In4 Mg1 Se7 (space group C2) by HSEsol -> theoretical band gap 1.7 eV
Cd2 K2 O1 Se2 (space group C2/m) by HSE06 -> theoretical band gap 2.4 eV
Nb4MoSe9S (space group R3m) by HSE06 -> theoretical band gap 0.0 eV
C3H6KNO5 (space group P21/c) by r2SCAN+rVV10 -> theoretical band gap 5.0 eV
Ag1 Br6 Zr1 (space group C2/m) by r2SCAN+rVV10 -> theoretical band gap 0.3 eV
orthorhombic ZnSiN₂, +3.6% shear strain between [001] and [100] by DSH (remark: doubtful: differences from other cells or methods may come from unequal k-meshes, smearings or other settings) -> theoretical band gap 5.5 eV
O2 Ru1 (space group P4₂/mnm), -0.75% biaxial strain in the (001) plane by WC -> theoretical band gap 0.0 eV [measured: unstrained O2 Ru1 (P42/mnm): band gap = 0 eV (a metal, no gap)]
Ce1 K1 Mn1 Te3 (space group Cmcm) by HSE06 -> theoretical band gap 2.3 eV
Mn1 O24 P6 Sb3 (space group P1) by r2SCAN+U -> theoretical band gap 1.5 eV
HfVBr6 (space group P-31m), spins up-up-down by r2SCANh -> theoretical band gap 2.2 eV
Np3 Rb4 S8 Y1 (space group R3̄m) by HSE06 -> theoretical band gap 1.5 eV
C₂₀H₁₃Cl₂N₃ (space group P1̄) by HSE06 -> theoretical band gap 3.9 eV